Calculated properties

Calculations on ordered Ga0.5Al0.5Te (P-6m2) with r2SCAN+rVV10 yield a frequency of the lowest Γ-point optical mode of 18 cm-1, a maximum phonon frequency ω_max at Γ (with NAC) of 438 cm-1 and a largest principal static dielectric constant of 10.7.

Calculations on Co2 Ge1 N1 Sr1 (Cmcm) with r2SCAN meta-GGA yield a Vzz at the N nucleus of 1.90 ×10²¹ V/m², a quadrupole asymmetry parameter for nitrogen of 0.67, a magnitude of the N quadrupole coupling constant of 0.939 MHz and a highest zero-field quadrupole resonance frequency of the N nuclei of 0.863 MHz.

With r2SCAN meta-GGA, we obtain for Ga1 Ir2 La2 (Immm) a density of electronic states at εF of 0.65 per eV per atom.

Calculations on Ca1 Hf1 Rh1 (P4/nmm) with r2SCAN meta-GGA yield an absorption cross section per particle volume (C_abs/V) for a small sphere immersed in water, 400 to 700 nm of 19 μm²/μm³ and an absorption cross section per particle volume (C_abs/V) for a small sphere immersed in water, 700 to 1350 nm of 5.3 μm²/μm³.

With vdW-DF2, we obtain for Heusler Co2FeGe (Fm-3m) a spin magnetic moment μS on the cobalt atom of 1.44 μB and a spin magnetic moment μS on the iron atom of 2.89 μB. In the lab, it shows an ordered moment of 2.56 μB (for Fe, 5 K, powder neutron diffraction).

Calculations on Ir6 Si1 Zn5 (Immm) with HSE06 hybrid DFT yield a calculated electronic band gap of 0.00 eV.

Calculations on Al1 Bi2 Cu1 S5 (Cmc21) with r2SCAN meta-GGA yield an energy separation between the two highest valence bands of 0.14 eV.

With HSE06 hybrid DFT, we obtain for silver tantalate (Pnn2) a calculated minimum vertical gap between the valence and conduction bands of 2.83 eV.

With r2SCAN meta-GGA, we obtain for Ag1 Au3 Ga4 Y2 (P-4m2) a 450 nm reflectance of 46 %, a 550 nm reflectance of 55 %, a 633 nm reflectance of 58 % and a 650 nm reflectance of 60 %.

Calculations on C1 Ge2 Y6 (P21/c) with r2SCAN meta-GGA yield a nearest-neighbour bond length d(Y–C) of 2.46 Å and a nearest-neighbour bond length d(Y–Ge) of 2.91 Å.

With r2SCAN meta-GGA, we obtain for Ag1 O8 Os1 P2 (C2/m) a magnetization M of 0.00 Bohr magnetons per atom.

With r2SCAN+rVV10, we obtain for P-3m1 Co2AlSi2(0001) on I-42d AgGaS2(101) (remark: this method failed a lab check: work of separation) a work of separation of 1.33 J m⁻².

Calculations on calcium pyroniobate (C2/m) ((001) biaxial strain, ε∥ = +2%, ε⊥ = 0) with r2SCAN meta-GGA yield an average nearest-neighbour interatomic distance of 1.952 Å, a shortest O nearest-neighbour distance of 1.839 Å and a maximum first-shell bond length around oxygen of 1.932 Å.

With HSE06 hybrid DFT, we obtain for Al1 Cu1 Hg2 Te4 (Pmn21) a valence band complexity factor Nv*K* from HSE06 of 0.9, a hole mass mh along the lowest-mass direction with the HSE06 hybrid functional of 0.24 m₀, a largest principal hole effective mass (HSE06) of 0.87 m₀, a smallest HSE06 direct gap between the top two valence bands near the band edge of 0.04 eV, an assured hole complexity factor calculated with the HSE06 hybrid functional of 0.9 and an assured valence-band density of states effective mass at the HSE06 level of 0.38 m₀.

Calculations on Ag1 In1 Mg2 S4 (I-42m) with r2SCAN meta-GGA yield a C11 of 73.6 GPa, a C12 of 53.2 GPa, a C13 of 52.3 GPa, a C33 of 69.8 GPa, a C44 of 26.1 GPa and a C66 of 27.0 GPa.

With r2SCAN meta-GGA, we obtain for L12 NbRu3 a high-energy cut-off of the phonon spectrum of 26 meV.